r2SCAN predicts that Ca3SiO [Imma, orthorhombic] has a lattice parameter a of 6.636 Å, a b of 9.388 Å and a lattice parameter c of 6.658 Å. Measurements on it find a = 6.668, b = 9.43, c = 6.668 Å (single crystal, 295 K, single-crystal XRD, on the paper's own axes).
r2SCAN with spin–orbit coupling gives K2PdBr4 [P4/mmm] (remark: The undoped crystal's own electrons and holes change the coefficient by 10 μV/K or more up to 10¹⁸ per cm³ at 900 K, and the second set's often at heavier doping and lower temperature too. Those values hang on the gap, and on giving electrons and holes the same relaxation time. r2SCAN usually makes a gap too narrow. HSE06 gives these bands a gap of 2.42 eV) an intrinsic a-axis thermopower at 900 K of -812 μV/K and a S_c (undoped, 900 K) of 644 μV/K.
HSE06 gives a lead atom occupying an indium site in amorphous InGaZnO<sub>4</sub> (remark: this method missed its lab check; a learned potential made the glass; only 3 of 6 sites gave a value; often inside a band) a standard deviation of the site distribution of vertical levels for the +1 to 0 transition, referenced to the valence band top of 0.21 eV.
r2SCAN+D3(BJ) gives Ag2CuSn [Pmmn] an electronic density of states near the Fermi level (within about 0.2 eV) of 0.274 states/eV per atom.